Computed values

When GdTiO3Cl (C2/m) is calculated with DFT (r2SCAN), the elastic stiffness C46 is 4.5 GPa.
We ran r2SCAN shifted to the HSE06 gap on AgScV2O7 (C2) and found that its optical absorption edge at 1 μm⁻¹ (direct transitions only) is 3.54 eV, its calculated offset of the absorption onset above the band gap is 0.23 eV, its optical absorption edge at 10 μm⁻¹ (direct transitions only) is 3.62 eV, its α at 589 nm (direct transitions only) is 0.00 per μm and its theoretical maximum power conversion efficiency of a 0.5 μm thick solar cell from direct absorption is 1.0 %.
We ran GFN1-xTB (tight binding) on Ga3P2As (P3m1) (biaxially strained by -2.25% in the (0001) plane) and found that its cell volume per atom is 22.2 Å3/atom.
When SrCu3Zr4O12 (Im-3) is calculated with r2SCAN+U, the Zr-site field-gradient asymmetry parameter is 0.00, the Zr quadrupolar coupling constant C_Q (absolute value) is 1.13 MHz, the highest Zr NQR frequency is 0.339 MHz, the main component V_zz of the EFG tensor at O is 4.36 ×10²¹ V/m², the O-site field-gradient asymmetry parameter is 0.12 and the O quadrupolar coupling constant C_Q (absolute value) is 2.70 MHz.
We ran DFT (r2SCAN) on Ba3GaO5 (I4/mcm) and found that its Ba 5d partial density of states at the Fermi level per eV per Ba atom is 0.064, its Ga 4s partial density of states at the Fermi level per eV per Ga atom is 0.001, its Ga 4p partial density of states at the Fermi level per eV per Ga atom is 0.002 and its O 2p partial density of states at the Fermi level per eV per O atom is 0.96.
When the (0 1 0) surface plane of InAl3P2As2 (Cm) (4.0 Å thick film) is calculated with N12-SX, the calculated direct gap E_g,dir is 2.901 eV.
When Ra2Cu2O3 (C2/m) is calculated with DFT (r2SCAN), the main component V_zz of the EFG tensor at Ra is 37.0 ×10²¹ V/m², the Ra-site field-gradient asymmetry parameter is 0.12, the main component V_zz of the EFG tensor at Cu is -9.56 ×10²¹ V/m², the Cu-site field-gradient asymmetry parameter is 0.13, the Cu quadrupolar coupling constant C_Q (absolute value) is 50.9 MHz and the highest Cu NQR frequency is 25.5 MHz.
We ran DFT (r2SCAN) on K2PdS2 (Immm) (at a temperature of 300 K) and found that its lattice heat conductivity is 3.6 W/m·K, its lattice thermal conductivity κ_l in the absence of isotopic disorder is 3.7 W/m·K, its κ_L at 100 nm grain size is 2.9 W/m·K, its lattice contribution to the thermal diffusivity is 2.3 mm²/s, its heat capacity at constant volume (C_v) is 1.61 MJ/(m³ K) and its heat-capacity-weighted phonon–phonon linewidth in per cent of frequency is 2.0.
When LiLaNpO5 (C2/c) is calculated with DFT (r2SCAN), the distance to the convex hull is 39 meV atom⁻¹, the cohesive energy is 6.17 eV atom⁻¹, the density is 6.55 g/cc and the formation energy per atom including spin-orbit coupling is -3.201 eV atom⁻¹.
When Ba7Au3 (P6_3mc) is calculated with DFT (r2SCAN), the distance to the convex hull is 14 meV atom⁻¹, the cohesive energy is 2.95 eV atom⁻¹, the density is 5.74 g/cc and the formation energy per atom including spin-orbit coupling is -0.500 eV atom⁻¹.
We ran hybrid DFT (HSE06) on Y3GaO6 (Cmc2_1) and found that its calculated energy band gap is 5.44 eV. In experiments on it, the band gap is 5.49 eV (powder, UV-visible absorption).
When a-Hf0.8Mg0.12Sr0.08O1.643N0.105 is calculated with r2SCAN+rVV10 (remark: a learned potential made the glass), the harmonic specific heat at 500 K is 0.340 J g⁻¹ K⁻¹ and the harmonic specific heat at 600 K is 0.351 J g⁻¹ K⁻¹.